Calculated properties

We ran DFT-r2SCAN on rock-salt yttrium monoselenide in Fm-3m (-2% biaxial strain in the (001) plane) and found that its volume is 23 Å³ per atom. In the lab, unstrained YSe (Fm-3m) shows a volume of 23.19 Å³/atom (diffraction).
When Ti3Al in P63/mmc is calculated with DFT-PBEsol, the volume is 16 Å³ per atom. When Ti3Al (P63/mmc) is measured, the volume is 16.72 Å³/atom (300 K, diffraction).
When LiO2 in R-3m is calculated with r2SCAN+rVV10, the volume is 9 Å³ per atom. Measurements on LiO2 (Fm-3m) find a volume of 8.59 Å³/atom (diffraction).
We ran DFT (LDA) on K3 Li1 in Fm-3m and found that its volume is 50 Å³ per atom.